1. Sc5Al2Bi2 in Cmce: r2SCAN meta-GGA worst-axis ρ0λ 145 ×10⁻¹⁶ Ω m²
2. YMgSe2 in R3m: r2SCAN meta-GGA bare plasma frequency ωpl 0.69 eV, rms Fermi velocity ⟨v_F²⟩^(1/2) 2.11 ×10⁵ m/s, ρλ 262 ×10⁻¹⁶ Ω m², ħω_p,min 0.49 eV, plasma frequency along the direction where it is highest 0.77 eV, ρλ product along the best axis 203 ×10⁻¹⁶ Ω m²
3. MoTaB in I4/mcm, random-alloy phase: r2SCAN meta-GGA (remark: The cell didn't keep the structure that is given, since the atoms of one kind of site moved 0.22 Å together, so its values are those of a distorted form) V/N 13 A^3/atom
4. ThRhSiH in P4/nmm: r2SCAN meta-GGA heat of formation -1.0 eV atom⁻¹
5. Y2AuIn8 in P4/mmm: r2SCAN meta-GGA single-crystal elastic constant C11 96.8 GPa, single-crystal elastic constant C12 34.9 GPa, single-crystal elastic constant C13 51.6 GPa, single-crystal elastic constant C33 91.3 GPa, single-crystal elastic constant C44 17.9 GPa, single-crystal elastic constant C66 23.1 GPa
6. Fe2AlB2 MAB phase, FM configuration: WC density of states within about 0.4 eV of the Fermi energy 0.491 states/eV per atom, spin polarization near the Fermi level -4.85 %, maximum atom-resolved spin moment 1.176 Bohr magnetons [experiment: Fe2AlB2 (orthorhombic Fe2AlB2 type, Cmmm): ordered moment = 1 μB (powder, for Fe, magnetometry)]
7. Sc3Ag4 in I4/mmm: r2SCAN meta-GGA bulk modulus 88 GPa
8. FeRhIrAl in F-43m: r2SCAN meta-GGA bare intraband plasma frequency ħω_p 4.57 eV, energy of the lowest-lying plasmon 20.19 eV, solar absorptance at zero transmittance 47 %, T_vis of a 10 nm film 15 %, average interband dielectric loss factor ε″ over the 800–2500 nm band 15
9. La2FeAgN in P4/mmm: r2SCAN meta-GGA ⟨V_Bader⟩(La) 22.7 Å3, ⟨V_Bader⟩(Fe) 17.9 Å3, ⟨V_Bader⟩(Ag) 29.0 Å3, ⟨V_Bader⟩(N) 13.1 Å3
10. TiSn3O8 in Immm: HSE06 hybrid DFT calculated bandgap energy 3.8 eV
11. RaIrCl6 in C2/c: r²SCAN+rVV10 shifted to the HSE06 gap calculated absorption threshold measured from the band-gap energy 0.02 eV, threshold energy for direct absorption of 10 per micrometer 1.39 eV, direct absorption coefficient at 589 nm 20 per μm, ideal solar cell efficiency for a 0.5 μm thick absorber with direct absorption only 30.1 %
12. CdInBr3 in Pnma: r²SCAN+rVV10 bulk modulus 22 GPa